Simulation summary

KBe2NpBr8 (potassium beryllium neptunium bromide) (R-3)
functional: r2SCAN+rVV10
formation energy relative to the convex hull: 63 meV atom⁻¹
cohesive energy per atom: 3.62 eV/atom
density: 4.41 g/cm³
formation energy with SOC: -1.477 eV/atom

Ba4Y2Fe2O11 (barium yttrium iron oxide) (Pmc21)
functional: DFT-r2SCAN
modulus of elasticity in shear: 54 GPa
modulus of elasticity: 139 GPa

YBiO2I2 (P4mm), +3% biaxial strain in the (001) plane, other dimensions held
functional: rVV10
strain energy: 18.81 meV atom⁻¹
mean biaxial stress (tension positive): 3.771 GPa

CsKPb2Cl6 (cesium potassium lead chloride) (R3)
functional: r2SCAN+rVV10
electron density-of-states effective mass: 2.1 m_0
effective conduction band density of states (300 K): 7.8e+19 cm^-3
energy separation to the next conduction band: 0.01 eV
effective hole mass: 0.45 m_0
valence-band density-of-states effective mass: 0.43 m_0
effective density of states at the valence band edge at 300 K: 7e+18 cm^-3

ZrNi2As2 (I4/mmm)
functional: DFT-r2SCAN
density: 7.944 g/cm³
average nearest-neighbor distance ⟨d_NN⟩: 2.443 Å
cell length a: 3.695 Å
lattice parameter c: 10.97 Å
mean bond length between the Ni site and its 4 nearest neighbours: 2.320 Å

Bi2SnSe4 (R-3m)
functional: DFT-HSE06
computed band gap energy E_g of the free-standing monolayer: 0.99 eV

Fr3CoO3 (francium cobalt oxide) (P21/m)
functional: r2SCAN+U+rVV10
formation energy relative to the convex hull: 0.0 meV atom⁻¹
density: 7.02 g/cm³
formation energy with SOC: -1.357 eV/atom

LaIrCu4 intermetallic (Cmmm)
functional: DFT-r2SCAN
unscreened Drude plasma energy: 4.27 eV
minimum unscreened ħω_p over polarizations: 3.06 eV
localised surface plasmon Q factor (−ε_1/ε_2) for 633 nm light: 0.20
solar absorptance of an opaque sample: 37 %
luminous transmittance of a 10 nm thick film: 18 %
average interband dielectric loss factor ε″ over the 800–2500 nm band: 38

MgCoO(PO4) (P-1)
functional: r2SCAN+U
effective density of states at the valence band edge at 300 K: 3.4e+19 cm^-3
splitting between the top valence band and the next same-spin band: 0.67 eV
energy distance to the opposite-spin VBM: 0.20 eV

MgTe (magnesium telluride) (F-43m), under uniaxial strain of +0.8% in the [001] direction
functional: PET-OMat-S (machine-learned potential)
strain energy: 0.111 meV atom⁻¹
uniaxial tensile stress (negative in compression): 0.115 GPa

LaAg4Zn intermetallic (Cmmm)
functional: DFT-PBEsol
electronic DOS in a window of about ±0.2 eV centered on the Fermi energy: 0.619 states/eV per atom
Hill shear modulus: 31.33 GPa
Young's modulus (Voigt–Reuss–Hill average): 84.36 GPa
polycrystalline Poisson's ratio ν (Hill average): 0.346
longitudinal sound velocity v_l (polycrystalline): 3.877 km s⁻¹
transverse elastic wave velocity in the polycrystal: 1.880 km s⁻¹

BaLa2Se4 (barium lanthanum selenide) (I-42d)
functional: r2SCAN+rVV10
Pugh's ratio B/G: 1.85
longitudinal wave velocity: 4.05 km s⁻¹
S-wave velocity V_S: 2.27 km s⁻¹
Debye-averaged speed of sound: 2.52 km s⁻¹
T_D: 247 K
κ_L,min: 0.51 W/m-K

ZnAu2O4 (zinc gold oxide) (I41/a), conduction electrons
functional: r2SCAN + spin-orbit coupling
remark: The undoped crystal's own electrons and holes change the coefficient by 10 μV/K or more up to 10¹⁸ per cm³ at 900 K, and the second set's often at heavier doping and lower temperature too. Those values hang on the gap, and on giving electrons and holes the same relaxation time. r2SCAN usually makes a gap too narrow. HSE06 gives these bands a gap of 2.74 eV
maximum power factor per unit relaxation time (PF/τ) at 300 K: 19 ×10¹⁰ W/(m K² s)
maximum power factor per unit relaxation time (PF/τ) at 600 K: 26 ×10¹⁰ W/(m K² s)
maximum power factor per unit relaxation time (PF/τ) at 900 K: 27 ×10¹⁰ W/(m K² s)

ThCr2Si2-type LaCo2Si2
functional: DFT-r2SCAN
incompressibility: 110 GPa

Ba3Sr2Si2N6 (C2/c)
functional: DFT-r2SCAN
optical dielectric constant: 5.47
ε_ionic: 13.4
n: 2.34
Δn: 0.040
reflectance R (hν < E_g): 0.161
clamped-ion polarisability: 33.8 Å³ per formula unit

P63/mmc Re(10-10) on P3121 BiPO4(0001)
functional: r2SCAN+rVV10 with HSE06 band edges
remark: this method failed a lab check: a barrier's change between two metals on one substrate
Schottky barrier Φ_n: 1.95 eV
Schottky barrier Φ_p: 3.14 eV

Ba2Eu(AsO4)2 (R-3m)
functional: DFT-r2SCAN
Bader partial charge averaged over Ba sites: 1.64 e
Bader partial charge averaged over Eu sites: 1.67 e
Bader partial charge averaged over As sites: 2.78 e
Bader partial charge averaged over O sites: -1.32 e

La2CuZnAs2O2 (P-4m2)
functional: DFT-r2SCAN
O 2p orbital occupancy per atom: 4.7
barycentre of the filled part of the O 2p band referenced to the Fermi energy: -3.48 eV

SrLa2HfO6 (strontium lanthanum hafnium oxide) (R3)
functional: mBEEF
mean atomic volume: 15.9 Å³/atom

Ca3BN3 (P4/mmm)
functional: DFT-HSE06
computed E_g^dir: 1.36 eV

NiAs-type IrSn, at 3 gigapascals
functional: DFT-HSE06
mean atomic volume: 18.9 Å³/atom
measured: IrSn (P63/mmc) at ambient pressure: volume 19.05 Å³/atom (diffraction)

Ba7MgTa32O88 (barium magnesium tantalum oxide) (P312)
functional: DFT-r2SCAN
ΔH_f: -3.17 eV/atom

WMo2CrC4 (tungsten molybdenum chromium carbide) (Pmm2), Pmm2-type order, 67% pairs of dissimilar atoms
functional: DFT-r2SCAN
cell length a: 2.879 Å
b-axis length: 5.553 Å
lattice parameter c: 4.966 Å
density: 9.953 g/cm³
average nearest-neighbor distance ⟨d_NN⟩: 2.139 Å

SrPdPb3 intermetallic (I4mm), in the SrPdSn3 lattice
functional: PET-OMat-S (machine-learned potential)
incompressibility: 74 GPa